Computed values

compound	space group	case	theory	remark	result	measured
Sn2PtS5Se	Cm	sheet, 2 layers thick	r2SCAN+D3(BJ)	-	cleavage energy 0.34 J/m2	-
HfZrTc2	Fm-3m	-	r2SCAN	-	density 11.14 g/cm³; energy above competing phases 0 meV/atom; states at Fermi level 0.80 per eV per atom	-
PaPuZr2N4	P2/m	-	r2SCAN	-	sizes of spin moments (with spin-orbit coupling, Pu) 4.10 μB	-
Ag2ZnO4	I4_1/a	in the unit cell of Ag2CdO4	r2SCAN	-	mean distance to the nearest neighbour 2.044 Å; mean distance from the Zn site to its 8 nearest neighbours 2.414 Å	-
LaYIn6	P4/mmm	-	r2SCAN	-	electrons per atom (filled shells, La 5d) 2.5; band centre from the Fermi level (filled shells, La 5d) -2.15 eV; electrons per atom (filled shells, La 4f) 0.1; band centre from the Fermi level (filled shells, La 4f) -1.11 eV; electrons per atom (filled shells, Y 4d) 2.3; band centre from the Fermi level (filled shells, Y 4d) -2.07 eV	-
Cs2TlYBr6	Fm-3m	(100) slab	r2SCAN+rVV10	perhaps lowered by a distortion	surface energy 0.19 J/m2	-
Mg2Ru5P3	Cmc2_1	-	r2SCAN	-	electrons per atom (filled shells, Ru 4d) 7.4; band centre from the Fermi level (filled shells, Ru 4d) -2.74 eV; electrons per atom (filled shells, P 3p) 3.5; band centre from the Fermi level (filled shells, P 3p) -5.48 eV	-
Cu2CdGeS2Se2	Fmm2	-3.6% biaxial strain parallel to (001), zero out-of-plane strain	HSE06	doubtful: two programs disagree under PBEsol	energy relative to the unstrained cell 28.42 meV/atom	-
Rb2Zn5As4	Cmcm	-	r2SCAN shifted to the HSE06 gap	-	refractive index at 589 nm (along a) 4.17; refractive index at 589 nm (along b) 4.47; refractive index at 589 nm (along c) 4.21	-
CsZnPS4	P2_1/m	-	r2SCAN+rVV10	-	distance to the next valence band 0.39 eV	-
hexagonal molybdenum phosphide	-	+1.5% isotropic strain within the (11-20) plane	PET-OMat-S (machine-learned potential)	-	lowest optical phonon at the zone centre (negative if imaginary) 348.2 cm⁻¹	-
AgSe2O5	Pbcn	-	r2SCAN	-	energy above hull 47 meV/atom; cohesive energy 3.35 eV/atom; density 4.71 g/cm³	-
tungsten diselenide (WSe2)	P-6m2	-	r2SCAN+rVV10	-	mean electron effective mass 0.58 m_e	-
tuite (TCP)	-	(01-12) slab, O-terminated, with Ca, O and P beneath	r2SCAN	-	filled surface states above valence top 0.84 eV; empty surface states below conduction bottom 0.42 eV; tensile surface stress averaged over directions 1.4 N/m	-
La12Co6Sn	Im-3	-	r2SCAN	-	net magnetic moment 0.03 μB/atom	-
ZrTiSe4	P2/m	Ge substituting for Se (next to 2 Ti and 1 Zr), 1 in 16	r2SCAN+D3(BJ)	-	lattice constant a 5.964 Å; lattice constant b 3.683 Å; lattice constant c 6.348 Å; mean distance from the doped site to its 3 nearest neighbours 2.711 Å; change in volume per atom -1.863 %	-
Ag2Al2TeS3	C2	Te_S, crystallographic site 4c, frac. coords. [0.25, 0.29, 0.7]	r2SCAN with HSE06 band edges	-	emission width at 300 K (electron capture at charge +1) 0.23 eV	-
BaCa2LaCu	P4/mmm	-	HSE06	-	calculated band gap 0.00 eV	-
TiSi2(010) (Fddd) on an AlGaN2(100) [wurtzite (11-20)] substrate	-	-	r2SCAN+rVV10	-	shortest distance across 1.77 Å; interface dipole 0.0381 eV	-
Zn3BeO4	Pmn2_1	-	r2SCAN	-	elastic constant (C11) 243 GPa; elastic constant (C12) 130 GPa; elastic constant (C13) 114 GPa; elastic constant (C22) 249 GPa; elastic constant (C23) 115 GPa; elastic constant (C33) 284 GPa	-
AgGa2PSe2	I-4m2	-	HLE17	doubtful	hole mass (harmonic mean over directions) 0.354 m_e	-
LaGaSe2	Pm	-	r2SCAN	-	lattice thermal conductivity along a at 300 K by the Boltzmann equation in r2SCAN 3.04 W/(m K); lattice thermal conductivity along b at 300 K by the Boltzmann equation in r2SCAN 3.05 W/(m K); lattice thermal conductivity along c at 300 K by the Boltzmann equation in r2SCAN 3.56 W/(m K); free path beyond which half of the heat is carried at 300 K by the Boltzmann equation in r2SCAN 25.2 nm; mean lattice thermal conductivity with one isotope of each element at 300 K by the Boltzmann equation in r2SCAN 3.21 W/(m K); share of the heat-carrying phonons' scattering that is by four-phonon collisions at 300 K by the Boltzmann equation in r2SCAN 5.8 %	-
CrCmOTe2	C2/m	-	r2SCAN	-	calculated band gap with spin-orbit coupling 0.00 eV	-
WRh4Pt4	I4/mmm	-	r2SCAN	-	elastic constant (C11) 485 GPa; elastic constant (C12) 157 GPa; elastic constant (C13) 224 GPa; elastic constant (C33) 419 GPa; elastic constant (C44) 168 GPa; elastic constant (C66) 109 GPa	-
EuMgH4	Cmc2_1	-	r2SCAN	-	elastic constant (C44) 27.1 GPa; elastic constant (C55) 49.5 GPa; elastic constant (C66) 36.0 GPa	-
Y3PdGe3	C2/m	-	r2SCAN	-	bulk modulus 93 GPa	-
Sr2NiTeO6	P2_1/c	-	r2SCAN+U	-	volume 12.4 Å³/atom	Sr2NiTeO6 (C2/m): volume = 12.33 Å³/atom (diffraction)
Bi2O(SO4)2	P-1	electrons	HSE06	-	Seebeck coefficient at 600 K (doping 1e+18 per cm³) -636 μV/K; Seebeck coefficient at 600 K (doping 1e+19 per cm³) -438 μV/K; Seebeck coefficient at 600 K (doping 1e+20 per cm³) -237 μV/K; Seebeck coefficient at 600 K (doping 1e+21 per cm³) -26 μV/K	-
ScHf3C2S2	P3m1	-	r2SCAN	-	nearest neighbours (Hf–C) 2.27 Å; nearest neighbours (Sc–C) 2.33 Å; nearest neighbours (Hf–S) 2.64 Å	-
PtSi/BeTe(001)	-	-	r2SCAN with HSE06 band edges	this method failed a lab check: a barrier's change between two contacts on one III–V crystal; this method failed a lab check: a barrier's change between two nitrides or other such compounds on Si or Ge	electron barrier 2.01 eV; hole barrier 0.395 eV	-
CeIrSn	P-62m	193Ir Mössbauer spectrum	r2SCAN	-	mean isomer shift against Ir metal 0.87 mm/s	-
Sr4HfO6	R-3c	-	r2SCAN	-	mean on site force constant (Sr) 122 N/m; mean on site force constant (Hf) 377 N/m; mean on site force constant (O) 135 N/m	-